Simulation summary

ScPt2Zn4 (space group P4_2/mnm, tetragonal) was studied in DFT (r2SCAN), where its width of hyperbolic range equals 0.00 eV and its mean interband ε2 from 800 to 2500 nm equals 40. MgPd8P2 (space group C2/m) was studied in DFT (r2SCAN), where its width of hyperbolic range equals 0.00 eV and its mean interband ε2 from 800 to 2500 nm equals 40. Electrons trapped by the film itself in amorphous LaAlO3 was studied in hybrid DFT (HSE06) (remark: this method missed its lab check; a learned potential made the glass), where its standard deviation over sites of the vertical level above valence band (charge -1 to 0) equals 0.15 eV and its standard deviation over sites of the vertical level above valence band (charge -2 to -1) equals 0.66 eV. Within r2SCAN+U, V3O5 (trivanadium pentoxide) (space group P-1, triclinic) is found to have a volume of 10 Å³ per atom. Measurements on V3O5 (C2/c) find a volume of 10.17 Å³/atom (diffraction). a B2 YAg (100)/scheelite-type ZrGeO4 (001) stack was studied in r2SCAN+rVV10, where its shortest distance across equals 2.32 Å and its interface dipole equals -0.271 eV. Within r2SCAN with HSE06 band edges, Ba vacancy in Ba4Hf3O10 (space group I4/mmm) (site 4e at 0 0 0.3) (remark: further charges may be stable) is found to have a transition level above valence band (+2/-1) of 0.18 eV, a transition level below conduction band (+2/-1) of 5.01 eV, a transition level above valence band (-1/-2) of 0.86 eV and a transition level below conduction band (-1/-2) of 4.32 eV. Nb13Pt3 (space group Amm2) was studied in DFT (r2SCAN), where its plasma frequency equals 3.88 eV, its rms Fermi velocity equals 3.40 ×10⁵ m/s, its resistivity times mean free path equals 12.5 ×10⁻¹⁶ Ω m², its lowest plasma frequency equals 3.57 eV, its highest plasma frequency equals 4.07 eV and its resistivity times mean free path along best axis equals 11.3 ×10⁻¹⁶ Ω m². Within DFT (r2SCAN), the (101) surface of Ba3SiO5 (space group I4/mcm) (ending in half a plane of O over O and Ba) is found to have a surface energy of 0.8 J/m².